Computed values

Al2PAs in No. 115 (under biaxial strain of +1.5% in the (001) plane) was studied in GFN1-xTB (tight binding), where its volume equals 21.7 Å³ per atom. Within r2SCAN, CePd2Al7 in No. 65 (remark: the magnetic order is undecided) is found to have a largest atomic moment of 0.86 μB and a size of the spin polarisation at Fermi level of 32 %. Li2BaAu in No. 164 was studied in r2SCAN, where its volume equals 27.9 Å³ per atom. Within r2SCAN, Pt2BiSb in No. 187 is found to have a resistivity at 300 K of a square wire 8 nm wide in r2SCAN of 26.8 μΩ cm. cubic perovskite KTaO3 (under biaxial strain of -2% in the (001) plane) was studied in PBEsol (remark: without LO-TO splitting), where its highest zone-center phonon equals 612 cm⁻¹. Experiment gives unstrained KTaO3 (Pm-3m) a highest zone-centre phonon of 543 cm⁻¹ (powder, 300 K, infrared reflectivity). CaCAs2 in No. 166 was studied in r2SCAN, where its volume equals 30.1 Å³ per atom. LaSn in Cmcm was studied in PBE, where its density equals 6.63 g/cm³, its energy above competing phases equals -30 meV/atom, its cohesive energy equals 4.51 eV/atom and its states at Fermi level equals 0.76 per eV per atom. CsLuF4 in No. 14 was studied in r2SCAN, where its density equals 5.42 g/cm³, its energy above competing phases equals 46 meV/atom and its cohesive energy equals 5.32 eV/atom. Within PBEsol+SOC, TiMo in Pm-3m is found to have a volume of 15.3 Å³ per atom. Within PBEsol, TlBiTe2 in R-3m (remark: without LO-TO splitting) is found to have a highest zone-center phonon of 108 cm⁻¹. Li2SrCd3 in P6/mmm was studied in r2SCAN, where its highest vibration at Γ, without the longitudinal shift equals 362 cm⁻¹, its lowest optical vibration equals 50 cm⁻¹ and its frequency of Sr in step with its own copies equals 84 cm⁻¹. Pb2FeSe2Te in P3m1 was studied in PBEsol, where its magnetic moment equals 0.63 μB per atom. Re3Os in No. 223 was studied in PET-OMat-S (machine-learned potential), where its formation energy equals 0.22 eV per atom. ilmenite-type MnGeO3 was studied in r2SCAN+rVV10, where its volume equals 10.3 Å³ per atom. In the lab, MnGeO3 (Pbca) shows a volume of 12.07 Å³/atom (diffraction). HgZnS2 in No. 160 was studied in PBEsol (remark: without LO-TO splitting), where its highest zone-center phonon equals 324 cm⁻¹. Within PBE+D3(BJ), a two-dimensional (2D) nanosheet of 1T-HfS2 (1 monolayer) is found to have a cleavage energy of 0.39 J/m². Rb3VO8 in No. 121 was studied in LDA, where its volume equals 14.5 Å³ per atom. half-Heusler TiPtGe was studied in LDA, where its theoretical smallest direct gap equals 1.812 eV. BaLaF4 in No. 123 was studied in r2SCAN, where its magnetic moment equals 0.15 μB per atom. Within PBEsol, CdTe (pressure: 3 GPa) is found to have a volume of 32.1 Å³ per atom. When CdTe (F-43m) at ambient pressure is measured, the volume is 34.01 Å³/atom (diffraction). Within r2SCAN with independent particles and G0W0's gap, Te2Se in No. 5 is found to have an electronic permittivity by independent particles of 21.30, a spread of the onset of absorption between polarisations of 0.26 eV and a limiting solar efficiency of a film 500 nm thick of 25.3 %. the Ca impurity in 700-nm-thick Ga17In19N36 with a doping density of 1 × 10¹⁸ cm⁻³ was studied in VASP (HSE06 on PBE+U geometries), where its level above the valence edge equals 0.5157 eV, its log10 of the SRH lifetime equals -9.27 s, its open-circuit voltage equals 1.13 V and its log10 of the dark current equals -18.2 A/cm². Y2CuCoO6 in No. 11 was studied in r2SCAN+U, where its density equals 6.22 g/cm³ and its energy above competing phases equals 13 meV/atom. A neutral Ti vacancy in TiH in Fm-3m (54-atom cell, H-rich) was studied in PBEsol, where its formation energy equals 0.86 eV. LaCd in Pmma was studied in PBEsol, where its volume equals 27.6 Å³ per atom. As measured, LaCd (Pm-3m) has a volume of 29.66 Å³/atom (diffraction). Within r2SCAN, Cs6KAgO2 in P-6m2 is found to have a volume of 53.3 Å³ per atom. Ba2LaSbO6 in No. 148 was studied in PBEsol (remark: doubtful: the cell is unstable against strain in DFT), where its elastic constant C11 equals 171.3 GPa, its elastic constant C12 equals 133.7 GPa, its elastic constant C13 equals 92.38 GPa, its elastic constant C33 equals 175.4 GPa and its elastic constant C44 equals 25.59 GPa. Al3PAs2 in No. 119 was studied in PET-OMat-S (machine-learned potential), where its lowest optical phonon at the zone centre (negative if imaginary) equals 89.85 cm⁻¹, its mean lattice thermal conductivity at 300 K equals 45.30 W/(m K), its lattice thermal conductivity across the c axis at 300 K equals 49.90 W/(m K) and its mean lattice thermal conductivity at 300 K with a single isotope of each element equals 45.30 W/(m K). Within PBEsol, SrGaGeH in P3m1 (+1.5% biaxial strain in the (0001) plane) is found to have an elastic Debye temperature of 345.6 K. Within r2SCAN+rVV10, ZrSiTe in P4/nmm is found to have a density of 6.12 g/cm³, a cohesive energy of 5.35 eV/atom and a states at Fermi level of 0.208 per eV per atom. When ZrSiTe (P4/nmm) is measured, the density is 6.309 g/cm³ (tetragonal, X-ray density from lattice parameters). LiTi4Si4 in Immm was studied in r2SCAN, where its volume equals 15.4 Å³ per atom. Within PBEsol, TiSiC2 in No. 156 (remark: doubtful) is found to have a mean electronic relative permittivity of 13.90 and a long-wavelength refractive index (mean over directions) of 3.728.